DFT results

With WC, we obtain for trigonal Ge2 Sn2 Sr1 in P-3m1, #164 (remark: without LO-TO splitting) a highest optical phonon frequency at Γ of 168 cm-1.
Calculations on tetragonal Al4 Nb2 Zr1 in I4/mmm, #139 with hybrid DFT (HSE06) yield a density of electronic states g(E) within roughly 0.2 eV on either side of the Fermi level of 0.192 states/eV per atom.
Calculations on monoclinic B5 Pd1 Pt8 in C2/m, #12 with DFT (r2SCAN) yield an avg. Im ε_inter for λ from 800 to 2500 nm of 41.
With r²SCAN+rVV10, we obtain for TaN(10-10) [P-62m] on top of tetragonal TeO2(110) (remark: this method failed a lab check: work of separation) an ideal work of separation (W_sep) of 3.20 J/m².
With hybrid DFT (HSE06), we obtain for monoclinic F5 Fe6 O7 in Pm, #6 a maximum magnitude of the atomic-sphere moment μ(Fe) of 3.97 μB and a maximum magnitude of the atomic-sphere moment μ(O) of 0.14 μB.
With an optimally tuned hybrid with spin-orbit coupling, we obtain for rock-salt RbBr in Fm-3m (on the r2SCAN+rVV10 structure) a calculated band gap of 7.69 eV. Measurements on it find a band gap of 7.2 eV (NaCl structure).
Calculations on KBH4 in P42/nmc with DFT (r2SCAN) yield an average QTAIM atomic volume of K of 20.9 Å³, an average QTAIM atomic volume of B of 4.2 Å³ and an average QTAIM atomic volume of H of 11.6 Å³.
Calculations on monoclinic Cu1 F6 Sn1 in C2/c, #15 (T/K = 300) with DFT (r2SCAN) yield a median mean free path of heat carriers of 12 nm, a κ-weighted median phonon speed of 2.1 km s⁻¹ and a median heat-carrier lifetime of 5.4 ps.
With r²SCAN+rVV10, we obtain for a dilute Al solute in pyrite-type PtBi2 in Pa-3 (remark: it replaces Bi; with a chemical potential of -0.26 eV for the replaced atom) an E_sol relative to the pure solute element of -0.10 eV.
With r²SCAN with HSE06 band edges, we obtain for In on Te's site in In6TeO12 in R-3 a no. of unpaired e⁻ (charge 0) of 3, a no. of unpaired e⁻ (charge -1) of 2, a no. of unpaired e⁻ (charge -2) of 1 and a no. of unpaired e⁻ (charge -3) of 0.00.
With DFT (r2SCAN), we obtain for tetragonal Co4 Ga1 P3 Pa2 in P-4m2, #115 an E_form of -0.88 eV per atom.
With MACE-MPA-0+D3(BJ) (machine-learned potential), we obtain for monoclinic C12H12S4 in P21/c, #14 (at 2 GPa) a minimum optical phonon frequency ω_min at the Γ point (imaginary modes negative) of 28.90 cm-1.
Calculations on a (100) slab of tetragonal Ni1 Pt2 Zn1 in I4/mmm, #139 (9.7 Å thick film) with DFT (LDA) yield a magnetic moment per atom of 0.23 μB/atom.
Calculations on Al4SnSe7 in Pc with r²SCAN+rVV10 yield a bulk modulus divided by modulus of rigidity of 1.84, a speed of longitudinal sound waves of 3.71 km s⁻¹, a v_t of 2.08 km s⁻¹, an average speed of sound of 2.32 km s⁻¹, a Debye characteristic temperature of 232 K and a κ_min of 0.49 W/mK.
With r²SCAN+rVV10, we obtain for monoclinic ordered CdSnAs0.5P1.5 in C2, #5 a lattice thermal conductivity along the a axis at room temperature from the Boltzmann transport equation with r2SCAN of 12.11 W/mK, a b-axis lattice thermal conductivity at room temperature from the Boltzmann transport equation with r2SCAN of 11.18 W/mK, a c-axis lattice thermal conductivity at room temperature from the Boltzmann transport equation with r2SCAN of 12.18 W/mK, a mean free path above which phonons carry half of the heat at room temperature (Boltzmann transport, r²SCAN) of 321.9 nm, a κ_L (avg., isotopically pure, 300 K, r2SCAN-BTE) of 12.24 W/mK and a r2SCAN BTE 4ph share of heat-carrying phonon scattering at room temperature of 17.9 %.
Calculations on monoclinic Cu3 Mn1 Na1 O6 Te1 in C2, #5 with r²SCAN+U yield a V/N of 13.1 Å3/atom.
With hybrid DFT (HSE06), we obtain for monoclinic Al1 As1 N3 Sb3 in Pm, #6 an E_form of 0.12 eV per atom.
Calculations on triclinic C22H18CuEr2N2O18 in P-1, #2 with r²SCAN+rVV10 yield a hole effective mass at 20° from the b axis of 17 mₑ and a hole effective mass at 20° from the normal to the bc plane of 35 mₑ.
With r²SCAN+rVV10, we obtain for cubic TiN(100) on top of tetragonal HgCdTe2(001) [zincblende (100)] a shortest nearest-neighbor distance across the interface of 3.00 Å and a dipole-induced potential shift at the interface of -1.38 eV.
Calculations on tetragonal K2PdCl4(001) with a hexagonal Cr2AlC(0001) overlayer with r²SCAN+rVV10 with HSE06 band edges (remark: this method failed a lab check: a barrier's change between two metals on one substrate) yield a Schottky barrier height for electrons of 2.01 eV and a Schottky barrier height for holes of 1.04 eV.
With r²SCAN+rVV10, we obtain for Ba3Ag2S4 in C2/m a main component V_zz of the EFG tensor at Ag of 4.09 ×10²¹ V/m² and an asymmetry parameter of the electric field gradient at Ag of 0.74.
Calculations on 4Hc-tantalum diselenide in P63mc, #186 (+0.5% equibiaxial strain in (0001)) with r²SCAN+D3(BJ) yield a V/N of 22.2 Å3/atom. In the lab, unstrained TaSe2 (P63mc) shows a volume of 21.75 Å³/atom (diffraction).
Calculations on NiIr2 in P-3m1 with r²SCAN + spin-orbit coupling yield a magnetocrystalline anisotropy constant of 2.93 MJ/m³ and a magnetic anisotropy energy (MAE) of 0.72 meV per magnetic atom.
Calculations on Bi6SnSe10 in R-3m with r²SCAN+rVV10 shifted to the HSE06 gap yield a n_⊥c (λ = 589 nm) of 5.87 and a refractive index for 589 nm light polarised parallel to the c-axis of 4.99.
Calculations on monoclinic Br3 Eu5 O10 Se2 in C2/m, #12 with DFT (r2SCAN) yield a main component V_zz of the EFG tensor at Se of -36.1 ×10²¹ V/m² and an asymmetry parameter of the electric field gradient at Se of 0.12.
Calculations on tetragonal Al2 Hg1 Te4 in I-4, #82 (T/K = 300) with r²SCAN+rVV10 yield a cubic-to-harmonic force ratio in percent at classical thermal displacements of 20, a percentage contribution of four-phonon processes to the scattering of heat-carrying phonons of 14 and a Wigner coherence term as a percentage of total κ_L of 2.
Calculations on rhombohedral Ge1 H6 Sr1 in R-3m, #166 with hybrid DFT (HSE06) yield a V/N of 10.4 Å3/atom.
Calculations on tetragonal Po1 Se4 Sr5 in I4/m, #87 with r²SCAN+rVV10 yield an electron effective mass for density of states calculations of 0.85 mₑ, a CB effective density of states at room temperature of 2e+19 cm⁻³, a gap to the next-higher conduction band of 0.53 eV, a hole mass of 0.83 mₑ, a m*_DOS,h of 1.6 mₑ and an effective valence band density of states (300 K) of 4.9e+19 cm⁻³.
Calculations on Ba3Sb2O8 in R-3m (+2.4% biaxial strain in the (0001) plane, other dimensions held) with DFT (PBEsol) yield a minimum optical phonon frequency ω_min at the Γ point (imaginary modes negative) of -63.59 cm-1.
With hybrid DFT (HSE06), we obtain for a (111) slab of FeSi-type ruthenium monosilicide (Si termination above 3 Ru, from the bulk band edges) a surface ionisation energy of 5.18 eV.
Calculations on monoclinic NiV2O6 (nickel metavanadate) in P21/c, #14 with HSE06, on the structure from r²SCAN, of the electrons alone, at long wavelengths yield an index of refraction (n) of 2.459 and a birefringence magnitude of 0.392.
Calculations on monoclinic H8 K1 N4 Yb1 in C2/c, #15 with DFT (r2SCAN) yield a m_h at 13° to [100] of 7.3 mₑ, a m* of holes at 13° from the normal to (001) of 27 mₑ and a hole effective mass along b of 30 mₑ.